First-principles data

Within MACE-MPA-0 (machine-learned potential), SrIrSi [P4/nmm] (remark: doubtful: it relaxed to a cell whose proportions differ from the given one's by over 8%; without LO-TO splitting) is found to have a highest zone-center phonon of 314 cm-1. FeWF6 [Fm-3m] was studied in r²SCAN (remark: doubtful: the run may have ended in a false, metastable or unconverged electronic or spin state; without LO-TO splitting), where its highest zone-center phonon equals 928 cm-1. Within GGA-PBEsol, Rb2TiCl6 [R-3] (keeping the Rb2ZrCl6 lattice) (remark: without LO-TO splitting) is found to have a highest zone-center phonon of 325 cm-1. CdTl4P4S [R3m] (under 1 GPa) was studied in GGA-PBEsol (remark: without LO-TO splitting), where its highest zone-center phonon equals 312 cm-1. Within r²SCAN, Sr3MoO6 [P21/c] (remark: without LO-TO splitting) is found to have a highest zone-center phonon of 767 cm-1. alpha-SnS [Pnma] ((010)-plane biaxial strain: -2.4%) was studied in r²SCAN (remark: without LO-TO splitting), where its highest zone-center phonon equals 296 cm-1. Within SevenNet-l3i5 (machine-learned potential), ZrV2C2 [Immm] (keeping the TiV2C2 lattice) (remark: without LO-TO splitting) is found to have a highest zone-center phonon of 734 cm-1. Within PET-OMAD-S (machine-learned potential), KAgTe [P-6m2] (remark: without LO-TO splitting) is found to have a highest zone-center phonon of 147 cm-1. Within MACE-MPA-0 (machine-learned potential), TaW4Ru [P-3m1] (remark: without LO-TO splitting) is found to have a highest zone-center phonon of 176 cm-1. Within GGA-PBEsol, TiNiCuAl [F-43m] (at 4 GPa) (remark: without LO-TO splitting) is found to have a highest zone-center phonon of 325 cm-1. Within r2SCAN+rVV10, C2H6O2 [P2_12_12_1] (remark: without LO-TO splitting) is found to have a highest zone-center phonon of 3340 cm-1. Ti2RuSi2 [Immm] was studied in HSE (remark: without LO-TO splitting), where its highest zone-center phonon equals 517 cm-1. Within r²SCAN, NaLi2AsO4 [Pmn2_1] (remark: without LO-TO splitting) is found to have a highest zone-center phonon of 855 cm-1. Within r²SCAN, Al2NP [Pmc2_1] (remark: without LO-TO splitting) is found to have a highest zone-center phonon of 673 cm-1. MnNiCu2 [I4/mmm] (on the lattice of MnPtCu2) was studied in GGA-PBEsol (remark: without LO-TO splitting), where its highest zone-center phonon equals 222 cm-1. Within SevenNet-0 (machine-learned potential), Ga2Si2S7 [C2/m] (remark: without LO-TO splitting) is found to have a highest zone-center phonon of 513 cm-1. Within HSEsol, RbLaHgBr6 [P312] (at 1 GPa) (remark: without LO-TO splitting) is found to have a highest zone-center phonon of 173 cm-1. AgCN4H4 [P-1] was studied in r2SCAN+rVV10 (remark: without LO-TO splitting), where its highest zone-center phonon equals 3467 cm-1. Within GGA-PBEsol, Sr4AuCd3 [Pmm2] (remark: doubtful: it relaxed to a cell whose proportions differ from the given one's by over 8%; without LO-TO splitting) is found to have a highest zone-center phonon of 127 cm-1. half-Heusler ZrCoSb [F-43m] was studied in r²SCAN (remark: without LO-TO splitting), where its highest zone-center phonon equals 233 cm-1. Within r²SCAN, Ag2BiGaSe4 [I-4] (remark: without LO-TO splitting) is found to have a highest zone-center phonon of 223 cm-1. Cr2WCo5 [Cmmm] was studied in GGA-PBEsol (remark: without LO-TO splitting), where its highest zone-center phonon equals 280 cm-1. Within LAK, GaN (remark: without LO-TO splitting) is found to have a highest zone-center phonon of 693 cm-1. In the lab, it shows a highest zone-centre phonon of 692 cm⁻¹ (300 K, inelastic x-ray scattering). MgLaCu2 [Fm-3m] (+1.2% biaxial strain in the (111) plane) was studied in HSE (remark: without LO-TO splitting), where its highest zone-center phonon equals 216 cm-1. SrAgSCl [P4/nmm] (uniaxially strained by +2.4% along [001]) was studied in r2SCAN+D3(BJ)-ATM (remark: without LO-TO splitting), where its highest zone-center phonon equals 282 cm-1. HgCd2Te3 [Cmc2_1] was studied in r2SCAN+rVV10 (remark: without LO-TO splitting), where its highest zone-center phonon equals 154 cm-1. half-Heusler YPtSb was studied in r²SCAN (remark: without LO-TO splitting), where its highest zone-center phonon equals 184 cm-1. Within GGA-PBEsol, Ca3SeC3 [P-6m2] (-2.25% uniaxial strain along [0001]) (remark: without LO-TO splitting) is found to have a highest zone-center phonon of 1736 cm-1. Within r²SCAN, AlIn5N6 [R3] (remark: without LO-TO splitting) is found to have a highest zone-center phonon of 636 cm-1. Ti2TaWC4 [P2/m] was studied in PET-OMat-S (machine-learned potential) (remark: without LO-TO splitting), where its highest zone-center phonon equals 714 cm-1. Within r²SCAN, ordered Sc0.125Ga0.875N [Cm] (remark: without LO-TO splitting) is found to have a highest zone-center phonon of 711 cm-1. Within GGA-PBEsol, Ga2Al2N3Sb [Amm2] (remark: without LO-TO splitting) is found to have a highest zone-center phonon of 713 cm-1.